DFT results

We ran r2SCAN on rhombohedral MoLa₆O₁₂ (space group No. 148) (pressure: 8 GPa) and found that its lowest optical phonon at the zone centre (negative if imaginary) is 89.77 cm⁻¹, its mean electronic relative permittivity is 4.673, its long-wavelength refractive index (mean over directions) is 2.162 and its birefringence (extraordinary less ordinary index) is -0.072.

When chalcopyrite lithium indium telluride (under biaxial strain of +0.8% in the (110) plane) is calculated with r2SCAN, the lowest optical phonon at the zone centre (negative if imaginary) is 46.17 cm⁻¹, the mean electronic relative permittivity is 6.385 and the long-wavelength refractive index (mean over directions) is 2.527.

We ran r2SCAN on As substituting for Se in PbSe2 (space group I4/mcm) (1 in 16) (remark: doubtful) and found that its substitution energy is 0.8 eV.

When orthorhombic Al₈Rh₂Fe(001) (space group No. 71) (10.7 Å thick film) is calculated with HSE06 (remark: not the ground state; doubtful), the density of states within about 0.2 eV of the Fermi level is 0.217 states/eV per atom.

We ran PET-OMat-S (machine-learned potential) on monoclinic YRb₂SbTe₄ (space group No. 10) and found that its lowest optical phonon at the zone centre (negative if imaginary) is 39.01 cm⁻¹.

When cubic Sc₄O₃N (space group No. 221) is calculated with r2SCAN, the permittivity at 633 nm (ε1) is -8.9 and the permittivity at 633 nm (ε2) is 1.4.

When a substitutional K impurity at the Ba site (K_Ba) in orthorhombic Sr₃BaO₄ (space group No. 65) is calculated with DD-RSH-CAM (remark: further charges may be stable), the transition level above valence band (0/-1) is 1.53 eV and the transition level below conduction band (0/-1) is 4.12 eV.

We ran CAM-B3LYP+SOC on tetragonal ThHfBr₈ (space group No. 119) and found that its calculated band gap is 6.2 eV.

When rhombohedral Nb₃ZrC₄ (space group No. 166) is calculated with r2SCAN, the resistivity at 300 K (a) is 35 μΩ cm and the resistivity at 300 K (c) is 35 μΩ cm.

We ran r2SCAN on cubic NiSc(110) (space group No. 221) (outermost layer NiSc, subsurface NiSc) and found that its work function is 3.6 eV.

We ran HSE06+D3 on a free-standing 2D crystal of orthorhombic BSe (boron monoselenide) (space group No. 42) (thickness of 4 layers) and found that its surface ionization energy is 5.8 eV.

When Rb substituting for Ba in Ba2HoNbO6 (space group Fm-3m) (1 in 8) is calculated with HSE06, the calculated widest gap near the Fermi level is 4.407 eV, the calculated gap between filled and empty levels is 0.000 eV, the net spin moment of the cell is 17 μB and the largest spin moment on one atom is 3.917 μB.

We ran r2SCAN on α-rubidium azide (space group No. 140) and found that its field gradient Vzz (Rb) is 0.26 ×10²¹ V/m², its field gradient's asymmetry (Rb) is 0.00, its quadrupole coupling size (Rb) is 0.848 MHz and its highest NQR line (Rb) is 0.424 MHz.

We ran r2SCAN on a substitutional Au impurity at the Hg site (Au_Hg) (next to 1 Se and 3 Te) in trigonal Hg₂Cd₄Se₃Te₃ (space group No. 156) (1/6 substitution) and found that its lattice constant a is 4.469 Å, its lattice constant c is 22.00 Å, its mean distance from the doped site to its 4 nearest neighbours is 2.670 Å and its change in volume per atom is -1.084 %.

We ran LDA on a neutral vacancy on the Cr sublattice (V_Cr) in cubic CrCaNaH₆ (space group No. 216) (36 atoms/cell) and found that its net spin moment of the cell is 8 μB and its largest spin moment on one atom is 2.522 μB.

We ran r2SCAN on tetragonal Ga₄AgPd₃Y₂ (space group No. 115) and found that its interband ε2 (0.5 eV) is 113, its interband ε2 (0.75 eV) is 51, its interband ε2 (1 eV) is 37, its interband ε2 (1.25 eV) is 23, its interband ε2 (1.5 eV) is 15 and its interband ε2 (2 eV) is 9.4.

When melt-quenched amorphous hafnium zirconium oxide (Zr/(Hf+Zr) = 0.36) is calculated with r2SCAN (remark: a learned potential made the glass), the static dielectric constant is 21.071.

We ran r2SCAN on MgMn2Pt9 (space group P4/mmm) and found that its sizes of spin moments (with spin-orbit coupling, Mn) is 4.04 μB.

When hexagonal AlInS₃ (space group No. 194) (under biaxial strain of -1% in the (101̄0) plane) is calculated with PBEsol, the electron effective mass is 0.15 electron masses.

When VFeRuAl (space group F-43m) is calculated with r2SCAN with spin–orbit coupling (remark: The undoped crystal's own electrons and holes change the coefficient by 10 μV/K or more up to 10²⁰ per cm³ at 300 K, up to 10²¹ at 600 K and up to 10²¹ at 900 K, and the second set's often at heavier doping and lower temperature too. Those values, of which some even have their sign reversed, hang on the overlap, and on giving electrons and holes the same relaxation time. HSE06 gives these bands a gap of 0.71 eV), the undoped Seebeck coefficient (300 K) is -3 μV/K, the undoped Seebeck coefficient (600 K) is -8 μV/K and the undoped Seebeck coefficient (900 K) is -6 μV/K.

We ran r2SCAN+rVV10 on monoclinic U₃Cs₂S₈ (space group No. 12) and found that its electrons per atom (filled shells, Cs 5p) is 6.0, its band centre from the valence band top (filled shells, Cs 5p) is -8.33 eV, its electrons per atom (filled shells, U 6d) is 2.5, its electrons per atom (filled shells, U 5f) is 2.8, its band centre from the valence band top (filled shells, U 5f) is -1.38 eV and its electrons per atom (filled shells, S 3p) is 4.5.

When Zr2Zn3Al (space group Fmmm) is calculated with r2SCAN, the permittivity at 633 nm (ε1) is 3.1 and the permittivity at 633 nm (ε2) is 17.

When Mgᵢ diffusion in chalcopyrite magnesium silicon phosphide (space group No. 122) (ion charge: 2, path: the easiest) is calculated with r2SCAN on a learned potential's paths, the migration barrier is 0.27 eV.

We ran HSE06 on P substituting for S in a sheet of Ta2S (1 in 8) and found that its calculated gap between filled and empty levels is 0.000 eV.

When a tetragonal GeO₂ (100)/BaSe₃ (100) heterostructure is calculated with r2SCAN+rVV10 with HSE06 band edges, the valence offset (film less substrate) is -2.34 eV and the conduction offset (film less substrate) is -0.45 eV.

When neutral antisite Se on the Te sublattice (Se_Te) (site 3 of 5) in monoclinic Sb₄SeTe₅ (space group No. 8) (30 atoms/cell) is calculated with r2SCAN+D4, the calculated widest gap near the Fermi level is 0.354 eV and the calculated gap between filled and empty levels is 0.354 eV.

We ran r2SCAN+rVV10 on BiScS3 (space group P21/m) and found that its mean Bader basin volume (Bi) is 23.2 Å³, its mean Bader basin volume (Sc) is 10.1 Å³ and its mean Bader basin volume (S) is 30.6 Å³.

When melt-quenched amorphous Si₀.₆₄C₀.₂H₀.₀₈N₀.₀₈ (ρ = 2.580 g/cm³) is calculated with r2SCAN+rVV10 (remark: a learned potential made the glass), the pressure is -0.8 GPa.

We ran PBE0 on CsInCl3 (space group I4/m) (on the r2SCAN+rVV10 structure) and found that its calculated band gap is 3.2 eV. In experiments on it, the optical gap is 2.9 eV (charge-ordered distorted double perovskite, 300 K, optical absorbance in diamond anvil cell).

We ran HSE12 on rhombohedral OsRbF₆ (space group No. 166) (lattice fixed to that of CsOsF₆) and found that its largest spin moment on one atom is 1.753 μB.

We ran r2SCAN on monoclinic PdSr₃Si₂ (space group No. 14) and found that its mean Bader charge (Sr) is 1.32 e, its mean Bader charge (Pd) is -1.31 e and its mean Bader charge (Si) is -1.33 e.

When neutral antisite Rh on the Te sublattice (Rh_Te) (site 1 of 3) in monoclinic PtRh₃Te₈ (space group No. 12) (36 atoms per supercell, pure elements as reference) is calculated with r2SCAN (remark: doubtful: the cell, or its vacuum, may be too small for this result), the formation energy is 2.5 eV.